DFT results

ilmenite-type MgGeO3 in R-3; r²SCAN (remark: without LO-TO splitting); top optical phonon 714 cm⁻¹ [measured: highest zone-centre phonon 722 cm⁻¹ (powder, Raman and infrared spectroscopy)]
Co6Pd in C2/m; PET-OMat-S (machine-learned potential) (remark: without LO-TO splitting); top optical phonon 253 cm⁻¹